According to r²SCAN, BaMg4Cu (space group Pmma) has a colour CIELAB (L*) of 86, a colour CIELAB (a*) of 0.00, a colour CIELAB (b*) of 0.00 and a colour CIELAB (C*) of 0.00. According to HSE06 + SOC, Zn2Sn2AsP3 (space group C2) has a undoped Seebeck coefficient (best conducting, 900 K) of -320 μV/K, a undoped Seebeck coefficient (second, 900 K) of -396 μV/K and a undoped Seebeck coefficient (third, 900 K) of -465 μV/K. According to r²SCAN, Y5Tc2O12 (space group C2/m) has a nearest neighbours (Tc–O) of 1.94 Å and a nearest neighbours (Y–O) of 2.22 Å. At the r2SCAN+rVV10 level, HgAuF5 (space group P-1) shows a volume of 13.5 Å³ per atom. At the r2SCAN+rVV10 level, C8H17Cl4N3O4Sn (space group Ima2) shows an energy above hull of 160 meV/atom, a cohesive energy of 4.24 eV/atom, a density of 1.97 g/cm³ and a formation energy with spin-orbit coupling of -0.565 eV/atom. At the r²SCAN level, SrLa2Pt (space group R-3m) shows a permittivity at 633 nm (ε1) of -6.5 and a permittivity at 633 nm (ε2) of 9.9. At the r2SCAN+rVV10 level, Ba2AuZrTe5 (space group Cmc2_1) shows a states at the Fermi level per eV per atom of its element (Ba 5d) of 0.074, a states at the Fermi level per eV per atom of its element (Au 5d) of 0.30, a states at the Fermi level per eV per atom of its element (Zr 4d) of 0.30, a states at the Fermi level per eV per atom of its element (Te 5s) of 0.004 and a states at the Fermi level per eV per atom of its element (Te 5p) of 0.51. At the the study of doping limits (r2SCAN, against HSE06's band edges) level, Hf7SnO16 (space group P1) shows a n-type doping limit below the conduction-band bottom of 0.95 eV and a p-type doping limit above the valence-band top of 1.03 eV. At the PBEsol level, ZnAl2Te4 (zinc aluminum telluride) (space group I-4) (remark: without LO-TO splitting) shows a top optical phonon of 324 cm⁻¹. According to the study of doping limits (r2SCAN+rVV10, against HSE06's band edges), Li2MgSiTe4 (space group I-4) has a p-type doping limit above the valence-band top of 0.79 eV, a n-type doping limit below the conduction-band bottom of 1.04 eV and a lower doping limit of 0.79 eV. At the r²SCAN level, YReB4 (space group Pbam) shows a mean interband ε2 from 800 to 2500 nm of 20. According to PBEsol, Ta2Co3Cu (space group R-3m) has a lowest optical phonon at the zone centre (negative if imaginary) of -83.48 cm⁻¹. At the r2SCAN+rVV10 level, C2H18CdN2O12S2 (space group P-1) shows a field gradient Vzz (C) of 3.46 ×10²¹ V/m², a field gradient's asymmetry (C) of 0.37, a field gradient Vzz (S) of 1.00 ×10²¹ V/m², a field gradient's asymmetry (S) of 0.46, a quadrupole coupling size (S) of 1.67 MHz and a highest NQR line (S) of 0.864 MHz. According to PET-MAD-S 1.6 (machine-learned potential), CsRbGe2F6 (space group Pm) has a lowest optical phonon at the zone centre (negative if imaginary) of 24.17 cm⁻¹. At the r²SCAN level, a neutral missing U atom in URuB4 (space group Cmmm) (in the uranium-rich limit) shows a unrelaxed formation energy of 4.42 eV and a change of net moment of 1.9 μB. According to r2SCAN+U, Sr2NpO4 (space group Pbam) has a site moments (Np) of 2.58 μB. According to r²SCAN, YNiPt (space group P-62m) has a colour CIELAB (L*) of 80, a colour CIELAB (a*) of -1, a colour CIELAB (b*) of 0.00 and a colour CIELAB (C*) of 1. According to r²SCAN, La6Al2GeS14 (space group P3) has a vibrational free energy (50 K) of 37 meV/atom, a vibrational free energy (100 K) of 34 meV/atom, a vibrational free energy (200 K) of 17 meV/atom, a vibrational free energy (298 K) of -10 meV/atom, a vibrational free energy (600 K) of -134 meV/atom and a vibrational free energy (1000 K) of -357 meV/atom. According to r²SCAN, Y6WO12 (space group R-3) has a density of 5.875 g/cm³, a mean distance to the nearest neighbour of 2.096 Å, a lattice constant a of 9.769 Å, a lattice constant c of 9.328 Å and a mean distance from the Y site to its 6 nearest neighbours of 2.293 Å. As measured, it has a = 9.751, c = 9.309 Å (diffraction). As measured, Y6WO12 (Fm-3m) has a density of 6000 kg/m³. At the r2SCAN shifted to the HSE06 gap level, Na3Rh3TiS8 (space group R-3m) shows a refractive index at 589 nm (across c) of 4.60 and a refractive index at 589 nm (along c) of 2.81. According to r²SCAN, Ti5In (space group Cmmm) has a mean Bader basin volume (In) of 28.1 Å³. According to r2SCAN + SOC, Nb2Ir2InSb (space group I-42d) (remark: The undoped crystal's own electrons and holes change the coefficient by 10 μV/K or more up to 10¹⁸ per cm³ at 600 K and up to 10¹⁹ at 900 K, and the second set's often at heavier doping and lower temperature too. Those values, of which some even have their sign reversed, hang on the gap, and on giving electrons and holes the same relaxation time. HSE06 gives these bands a gap of 1.00 eV) has a undoped Seebeck coefficient (a, 300 K) of -51 μV/K, a undoped Seebeck coefficient (a, 600 K) of -23 μV/K, a undoped Seebeck coefficient (a, 900 K) of -62 μV/K, a undoped Seebeck coefficient (c, 300 K) of -466 μV/K, a undoped Seebeck coefficient (c, 600 K) of -320 μV/K and a undoped Seebeck coefficient (c, 900 K) of -254 μV/K. At the r²SCAN level, Sc2Ru3Sn (space group P-3m1) (remark: metallic, and in good metals electrons carry most of the heat) shows a bulk over shear modulus of 2.19, a longitudinal sound speed of 5.64 km/s, a transverse sound speed of 3.00 km/s, a mean sound speed of 3.35 km/s, a Debye temperature of 394 K and a minimum lattice thermal conductivity of 1.0 W/(m K). According to r²SCAN, ordered InAs0.2Sb0.8 (space group I-4) has an elastic constant C44 of 30.05 GPa, a Poisson's ratio (Hill average) of 0.282, a Vickers hardness (empirical estimate) of 3.469 GPa, a longitudinal speed of sound in a polycrystal of 3.685 km/s, a transverse speed of sound in a polycrystal of 2.029 km/s and an elastic Debye temperature of 208.2 K.